DFT results

La2Zr2O7 in Fd-3m, +2% biaxial strain in the (001) plane, other dimensions held by HISS → calculated lowest direct band-gap energy E_dir 6.401 eV
MgLa2ZrO6 in R-3, rhombohedral by M06-HF → calculated lowest direct band-gap energy E_dir 13.31 eV, median optical transition energy E_med 17.97 eV
Bi2PbSnO6 in R-3, rhombohedral by r2SCAN → calculated lowest direct band-gap energy E_dir 2.164 eV
C10Br8N2 in P21/c, monoclinic, at 3 GPa by DD-RSH-CAM → calculated lowest direct band-gap energy E_dir 4.288 eV
SbNO in Cc by HSE06 → calculated lowest direct band-gap energy E_dir 3.085 eV
GaAlB2N4 in Pm, -1.5% biaxial strain in the (010) plane by LAK → calculated lowest direct band-gap energy E_dir 5.017 eV
CaPtO3 in Cmcm, +2.25% shear strain between [100] and [010] by HSE06 → calculated lowest direct band-gap energy E_dir 3.152 eV
In4GaBP6 in C222, orthorhombic by GW (G0W0 from r2SCAN) → calculated lowest direct band-gap energy E_dir 1.364 eV
Mg2TiO4 in P-3m1 by DD-r2SCANH → calculated lowest direct band-gap energy E_dir 7.631 eV
Fr5CuO2S in P4/mmm, tetragonal by N12-SX → calculated lowest direct band-gap energy E_dir 1.675 eV
B3N2P in I-4m2, tetragonal by DSH → calculated lowest direct band-gap energy E_dir 2.737 eV
Mg6S5Se in C2/m, monoclinic by HSE06 → calculated lowest direct band-gap energy E_dir 3.627 eV, isotropic shear modulus μ (Hill approximation) 54.38 GPa, polycrystalline Young's modulus (Hill) 132.4 GPa, Poisson's ratio νH in the Hill approximation 0.218, aggregate compressional wave velocity VP 7.117 km/s, S-wave velocity of the polycrystalline material 4.275 km/s
Ge3SeTe2 in P3m1 by DSH → calculated lowest direct band-gap energy E_dir 0.853 eV
GaBP2 in Pmc21, orthorhombic by PBEsol+D3(BJ) (remark: doubtful: the gap is so narrow that the bands may be crossed or inverted) → calculated lowest direct band-gap energy E_dir 0.382 eV
LiYOS in P4/nmm, tetragonal by AM05 → calculated lowest direct band-gap energy E_dir 2.973 eV
zircon-type YbVO4 by HSE06 (remark: 4f levels left out) → calculated lowest direct band-gap energy E_dir 4.537 eV, isotropic shear modulus μ (Hill approximation) 60.48 GPa, polycrystalline Young's modulus (Hill) 160.4 GPa, single-crystal elastic constant C11 275.8 GPa, single-crystal elastic constant C12 58.97 GPa, single-crystal elastic constant C13 97.87 GPa; vs experiment: optical gap = 3.79 eV (at an unstated temperature, by optical absorption, on a single crystal)